LuB12 (UB12 type, Fm-3m, 52 atoms per cell) by measurement -> unit cell volume 415.7 Å³, or 7.99 Å³ per atom
RbOs2O6 (Fd-3m, Z = 8, 2 K, diffraction) by measurement -> unit cell volume 1033 Å³, or 14.34 Å³ per atom
C10H6Cl2NO (P-1, Z = 2, 174 K, diffraction) by measurement -> unit cell volume 482.4 Å³, or 12.06 Å³ per atom
ZrCo3B2 (R-3, hexagonal axes, Z = 9, diffraction) by measurement -> unit cell volume 560.4 Å³, or 10.38 Å³ per atom